Compound  Space group  Case  Theory  Remark  Result  experiment
trirutile-type magnesium bismuthate  -  -  DFT-r2SCAN  -  magnetization M 0.00 μB/atom  -
NbTiCN  P-6m2  -  DFT-PBEsol  -  C33 641.7 GPa; C44 154.9 GPa; ν_VRH 0.241; speed of sound (longitudinal, polycrystalline) 8.930 km s⁻¹; S-wave velocity of the polycrystalline material 5.216 km s⁻¹; Debye temperature from elastic constants 784.1 K  NbTiCN (alloy, Fm-3m): Poisson's ratio = 0.22 (sound velocity)
Na2SrIrO4  I-4m2  193Ir Mössbauer effect  DFT-r2SCAN  -  Ir isomer shift relative to Ir metal 1.96 mm/s  -
YMg2Au2Ga2  R-3m  -  DFT-r2SCAN  -  N_4d(EF) of Y in states/(eV·Y atom) 1.20; N_5d(EF) of Au in states/(eV·Au atom) 0.10; N_4s(EF) of Ga in states/(eV·Ga atom) 0.023; N_4p(EF) of Ga in states/(eV·Ga atom) 0.63  -
CaCoN  P42/mmc  for T = 600 K  DFT-r2SCAN  -  median phonon group velocity (heat-carrying modes, κ_max direction) 3.4 km s⁻¹; median phonon lifetime (heat-carrying modes, κ_max direction) 2.9 ps  -
PdSe6I2  P-1  -  r2SCAN+rVV10  -  ΔEf -0.11 eV atom⁻¹  -
GaAlF6  R-3  n-type conduction  HSE06 + spin-orbit coupling  -  Seebeck coefficient at 300 K and a carrier concentration of 1e+18 cm⁻³ -419 μV/K; Seebeck coefficient at 300 K and a carrier concentration of 1e+19 cm⁻³ -227 μV/K; Seebeck coefficient at 300 K and a carrier concentration of 1e+20 cm⁻³ -77 μV/K  -
Nb6C5 contact on InGaP2(001)  -  -  r2SCAN with HSE06 band edges  this method failed its lab check  Schottky barrier to the conduction band 0.59 eV; Schottky barrier to the valence band 1.14 eV  -
BiAlRhO6  P-31c  for T = 300 K  DFT-r2SCAN  -  frequency ω at which the normalized cumulative κL of 100 nm grains reaches 50% 88 cm^-1; frequency ω at which the normalized cumulative κL of 100 nm grains reaches 90% 232 cm^-1  -
a-Sb27Ga17Ge6Te50  -  -  r2SCAN+rVV10  a learned potential made the glass  mass density ρm 5.66 g/cm3  -
bixbyite yttrium(III) oxide  -  sodium diffusing interstitially, singly positive  DFT-HSE06  this method missed its lab check  migration energy Em for 3D transport 1.08 eV  -
P-3m1 TiSe2(0001) on F-43m ZnS(110)  -  -  r2SCAN+rVV10  this method failed a lab check: work of separation  W_sep 0.244 J/m2  -
Nb2Co2In  Cmmm  -  r2SCAN + spin-orbit coupling  -  Nb orbital moment for magnetization along the c axis 0.000 Bohr magnetons; Co orbital moment for magnetization along the c axis 0.051 Bohr magnetons; orbital contribution to the Co magnetic moment with spins oriented along the a axis 0.051 Bohr magnetons  -
HgBeS2  Pna21  Al(Be)  r2SCAN with HSE06 band edges  -  ε(+/0) − Ev 2.56 eV; Ec − ε(+/0) 0.02 eV  -
NiMnSe2  P-3m1  -  DFT-r2SCAN  -  in-plane electron effective mass m*ab 0.49 m₀; electron effective mass along [001] 0.79 m₀  -
Cu2CdSiSe4  I-42m  -  r2SCAN + spin-orbit coupling  The undoped crystal's own electrons and holes change the coefficient by 10 μV/K or more up to 10¹⁹ per cm³ at 900 K, and the second set's often at heavier doping and lower temperature too. Those values hang on the gap, and on giving electrons and holes the same relaxation time. r2SCAN usually makes a gap too narrow. HSE06 gives these bands a gap of 1.45 eV  Seebeck coefficient S of the undoped material at 600 K -433 μV/K; Seebeck coefficient S of the undoped material at 900 K -280 μV/K  -